r2SCAN+rVV10 gives Ba6AsP2N (space group P2_1/c, No. 14) an energy above hull of 80 meV/atom, a cohesive energy of 3.91 eV/atom and a density of 4.69 g/cm³.

r²SCAN gives Zr4SnC2Bi (space group P-6m2, No. 187) a permittivity at 633 nm (ε1) of 1.2 and a permittivity at 633 nm (ε2) of 15.

r2SCAN+rVV10 gives Hg2AsP3 (space group P21) a net moment of 0.00 μB per atom.

r²SCAN gives Sr3Au5 (space group Cmcm, No. 63) a permittivity at 633 nm (ε1) of -0.55 and a permittivity at 633 nm (ε2) of 11.

HSE06 gives an antimony dopant on a tellurium site (site 2 of 2) in Cd2Hg2SeTe3 (space group Amm2, No. 38) (1 out of 12) (remark: doubtful: a missing or small moment may come from starting with too little spin, or none) a theoretical widest gap near the Fermi level of 0.282 eV and a theoretical gap between filled and empty levels of 0.000 eV.

r²SCAN gives LaGaSi2 (space group P-3m1, No. 164) a quadrupole coupling size (Ga) of 4.70 MHz and a highest NQR line (Ga) of 2.35 MHz.

r2SCAN+rVV10 predicts that Rh2O3(II)-type In2O3 has a volume of 12.2 Å³ per atom. Measurements on In2O3 (R-3c) find a volume of 12.61 Å³/atom (diffraction).

revPBE+D3 gives Ta5Ge3 (space group I4/mcm) a lattice constant a of 6.579 Å and a lattice constant c of 11.921 Å. In experiments on it, a = 6.6, c = 12.01 Å (α, tetragonal).

derived from the RPA on the spins' coupling (on r2SCAN+U's orbitals) gives HfV2O6 (space group C2/m) (remark: too small to rank the orders) a lead of the best antiparallel order over parallel spins by the RPA of 1 meV per magnetic atom.

r²SCAN predicts that a neutral vacancy on the chromium sublattice in Cr3Ir (space group Pm-3n, No. 223) (Cr-rich conditions) has a defect formation energy of 2.21 eV.

HSE06 gives AgAl3As2Te2 (space group P-4m2, No. 115) (+0.8% (100) biaxial strain) a theoretical smallest direct gap of 1.637 eV.

SCAN gives SrLaTiO4 (space group I4mm) a volume of 13.7 Å³ per atom.

r²SCAN gives Y2Fe3Ge5 (space group Ibam, No. 72) a net moment of 0.00 μB per atom.

r²SCAN gives CuNiF7 (space group P-1) a net moment of 0.00 μB per atom.

RPA+ on HSE06's orbitals predicts that palladium interstitial migration in zinc-blende GaSb (neutral) has a migration barrier (in all three dimensions) of 0.32 eV.

HSE06+D3(BJ) predicts that Zn substituting for As in AsSBr (space group P21/m) (1 in 8) (remark: doubtful: it includes the strain energy of another functional's geometry) has a substitution energy of -0.67 eV.